DFT results

formula; space group; case; functional; remark; result; experiment
monoclinic CuRuO5; P2/m; -; r2SCAN+rVV10; -; "volumetric mass density 5.31 g/cm3; decomposition energy (negative if stable) 43 meV per atom; cohesion energy 4.34 eV atom⁻¹"; -
monoclinic Zr5Ge3O16; C2; -; r²SCAN; -; total magnetic moment per atom 0.00 μB/atom; -
rhombohedral silver indium selenide; R-3m; -; r2SCAN+rVV10; -; volume 22.2 Å³ per atom; AgInSe2 (I-42d): volume 27.27 Å³/atom (diffraction)
tetragonal barium tungstate; -; evaluated at temperature T = 600 K; r²SCAN; -; "cubic anharmonic force as a percentage of the harmonic force at classical thermal displacements 21; % of heat-carrying phonon scattering from 4ph processes 18; tunnelling contribution as a percentage of thermal conductivity 23"; -
amorphous Al2O3–Re3Ta interface; -; -; r2SCAN with HSE06 band edges; "a learned potential made the glass; doubtful"; hole injection barrier 4.177 eV; -
tetragonal Sc8CuC4; I4/m; -; r²SCAN; -; "electric field gradient (EFG) Vzz at copper nuclei 0.94 ×10²¹ V/m²; Cu-site field-gradient asymmetry parameter 0.00; unsigned quadrupole coupling constant (QCC) of Cu 4.98 MHz; highest NQR transition frequency for Cu 2.49 MHz; electric field gradient (EFG) Vzz at carbon nuclei 0.80 ×10²¹ V/m²; C-site field-gradient asymmetry parameter 0.30"; -
double perovskite Sr2CaWO6; P21/c; Sr-on-Ca antisite (SrCa); r2SCAN with HSE06 band edges; further charges may be stable; "trap level Et − Ev (0/+1) 1.03 eV; trap depth Ec − Et (0/+1) 3.60 eV"; -
monoclinic NdTh2Pd2Si4; C2/m; neutral Th monovacancy (VTh); r²SCAN; 4f moments left out; vacancy-induced Δμ_tot 0.00 Bohr magnetons; -
tetragonal BaHo2PdO5; P4/mbm; evaluated at temperature T = 300 K; r²SCAN; -; "lattice thermal conductivity along the a axis within a single 100 nm grain 2.4 W/mK; single-grain lattice thermal conductivity κl (b axis, 100 nm grain) 2.4 W/mK; lattice thermal conductivity κL of an individual 100 nm crystallite along the c axis 3.1 W/mK"; -
Pt4Cu15Au; P4/mmm; -; r²SCAN; -; DOS(EF) (with SOC) 0.34 per eV per atom; -
Ti2Pd2Ag2InAl; P-4m2; -; r²SCAN; -; "unsigned quadrupole coupling constant (QCC) of Al 2.59 MHz; highest NQR transition frequency for Al 0.775 MHz"; -
monoclinic Ba2SnSbP; P21/m; -; r2SCAN+SOC; The undoped crystal's own electrons and holes change the coefficient by 10 μV/K or more up to 10¹⁹ per cm³ at 300 K, up to 10²⁰ at 600 K and up to 10²⁰ at 900 K, and the second set's often at heavier doping and lower temperature too. Those values, of which some even have their sign reversed, hang on the gap, and on giving electrons and holes the same relaxation time. r2SCAN usually makes a gap too narrow. HSE06 gives these bands a gap of 0.23 eV; "thermopower of the undoped material at 300 K assuming DOS-proportional scattering -198 μV/K; thermopower of the undoped material at 600 K assuming DOS-proportional scattering -136 μV/K; thermopower of the undoped material at 900 K assuming DOS-proportional scattering -110 μV/K"; -